Simulation summary

* NaBS2O8 (P222, #16): r2SCAN mean atomic volume 12 Å³ per atom
* Li2ThBr6 (P-31m): LDA TDDFT absorption depth at 30.4 nm 73.0 nm, TDDFT absorption depth at 58.4 nm 13.5 nm, reflectivity at 30.4 nm (TDDFT) 0.41 %, reflectivity at 58.4 nm (TDDFT) 4.7 %, 1/e absorption depth at 30.4 nm normalised to that at 58.4 nm 5.4
* CdHgSeTe (P3m1, #156), -0.5% uniaxial deformation along [0001]: PBE+D3(BJ) mean atomic volume 32 Å³ per atom
* (11-20) Ga2Al2PAs3 surface (R3m, #160), 9.8 Å thick film: LDA calculated Eg 0.7 eV
* Ti2CGe MAX phase, P = 9 GPa: PBEsol mean atomic volume 12 Å³ per atom
* Si2O3Cl2 (P321): optB86b-vdW exfoliation energy normalised by in-plane area 7.9 meV Å⁻²
* YGa2 (P6/mmm): r2SCAN mean atomic volume 21 Å³ per atom; vs observed: volume = 21.10 Å³/atom (diffraction)
* Mg3SbAs (C2/m, #12): PBEsol (remark: doubtful) average high-frequency dielectric constant 13.08, directionally averaged long-wavelength refractive index 3.616
* Cs3Lu2Zn2Cl13 (C2, #5): r2SCAN+rVV10 total magnetic moment per atom 0.0 μ_B/atom
* Pb2CrWTe6, nanosheet: HSE06 calculated Eg 0.0 eV
* jadeite-type NaAlGe2O6 (C2/c, #15): HSE06 calculated direct band gap 5.61 eV
* PaRuGa2 (Cmcm): r2SCAN formation energy from the elements -0.6 eV atom⁻¹
* HfZrN2 (P-6m2): PBEsol compression modulus 272 GPa
* EuAlF5 (C2/c, #15): PBE total magnetic moment per atom 1.0 μ_B/atom
* NH4Sn2I5 (P31m, #157): r2SCAN formation energy from the elements -0.4 eV atom⁻¹
* Mo3Al (Pm-3m, #221): PBEsol lowest Γ-point phonon frequency excluding acoustic modes (imaginary reported as negative) 152.6 1/cm